Computed values

ZnCrF6 in R-3 by harmonic phonons (r2SCAN+U, with PBE+U's Born charges) => mean phonon frequency by r2SCAN+U 300 cm⁻¹, top of the phonon spectrum by r2SCAN+U 717 cm⁻¹, zero-point energy by r2SCAN+U 55.7 meV per atom, harmonic heat capacity at 298 K by r2SCAN+U 164.0 J/(mol K)
MgZnSe2 in Cm by PBEsol => mean linear thermal expansion coefficient at 300 K 4.947 10⁻⁶/K, mean Grüneisen parameter at 300 K 0.515, heat capacity at constant pressure at 300 K 93.48 J/(mol K), entropy at 298.15 K 141.12 J/(mol K)
FeSi-type PtGa by PET-OMAD-S (machine-learned potential) => lowest optical phonon at the zone centre (negative if imaginary) 68.24 cm⁻¹, mean linear thermal expansion coefficient at 300 K 12.88 10⁻⁶/K, mean Grüneisen parameter at 300 K 2.583, heat capacity at constant pressure at 300 K 49.44 J/(mol K), entropy at 298.15 K 78.18 J/(mol K)
Cs2LiBiO4 in Cmc21 by a learned potential, harmonic, at constant volume, on a structure that the potential relaxed and DFT didn't => harmonic heat capacity at 298 K by a learned potential 168.8 J/(mol K)
MoZn9 in R-3m by a learned potential, quasi-harmonic to first order, at constant pressure, on a structure that the potential relaxed and DFT didn't => heat capacity at constant pressure at 300 K by a learned potential 248 J/(mol K)
hcp Ru in P63/mmc, at 3 GPa by PBEsol => lowest optical phonon at the zone centre (negative if imaginary) 198.7 cm⁻¹, mean linear thermal expansion coefficient at 300 K 5.542 10⁻⁶/K, thermal expansion coefficient across the c axis at 300 K 4.981 10⁻⁶/K, thermal expansion coefficient along the c axis at 300 K 6.663 10⁻⁶/K, mean Grüneisen parameter at 300 K 2.059, heat capacity at constant pressure at 300 K 23.68 J/(mol K) [measured: Ru (P63/mmc) at ambient pressure: heat capacity 24.2 J/(mol K) (298 K); Ru (hcp, P63/mmc) at ambient pressure: linear thermal expansion coefficient 6.4 10⁻⁶/K, linear thermal expansion coefficient 6.7 10⁻⁶/K (in the basal plane, 300 K); Ru (hexagonal, P63/mmc) at ambient pressure: linear thermal expansion coefficient 8.63 10⁻⁶/K (along c, 298 K)]
parascandolaite (potassium magnesium trifluoride) (KMgF3) by PBEsol => lowest optical phonon at the zone centre (negative if imaginary) 147.5 cm⁻¹, mean linear thermal expansion coefficient at 300 K 18.11 10⁻⁶/K, mean Grüneisen parameter at 300 K 1.436, heat capacity at constant pressure at 300 K 110.30 J/(mol K), entropy at 298.15 K 122.90 J/(mol K) [measured: Grüneisen parameter 1.6]
KTaTe2 in P-6m2, element: Te by a learned potential, harmonic, at constant volume, on a structure that the potential relaxed and DFT didn't => harmonic heat capacity at 298 K by a learned potential 96.0 J/(mol K)
ScPd2Ge2 in I4/mmm, element: Ge by PBEsol, harmonic, at constant volume => harmonic heat capacity at 298 K by PBEsol 118.5 J/(mol K)
Li2AgAsSe4 in I-42m by a learned potential, harmonic, on a structure that the potential relaxed and DFT didn't => ratio of the lowest phonon gap's upper edge to its lower (1 if there is no gap) by a learned potential 1.28, zero-point energy by a learned potential 36.0 meV per atom, vibrational entropy at 298 K by a learned potential 284.8 J/(mol K)
ScCuSn in P63mc by PBEsol, quasi-harmonic to first order, at constant pressure, with the electrons' part, if any => heat capacity at constant pressure at 300 K by PBEsol 72.3 J/(mol K)
wurtzite beryllium telluride (BeTe) by PET-OMAD-S (machine-learned potential) => lowest optical phonon at the zone centre (negative if imaginary) 67.16 cm⁻¹, mean linear thermal expansion coefficient at 300 K 6.254 10⁻⁶/K, thermal expansion coefficient across the c axis at 300 K 6.687 10⁻⁶/K, thermal expansion coefficient along the c axis at 300 K 5.389 10⁻⁶/K, mean Grüneisen parameter at 300 K 0.719, heat capacity at constant pressure at 300 K 41.26 J/(mol K) [measured: BeTe (F-43m): linear thermal expansion coefficient 7.66 10⁻⁶/K (300 K, handbook value)]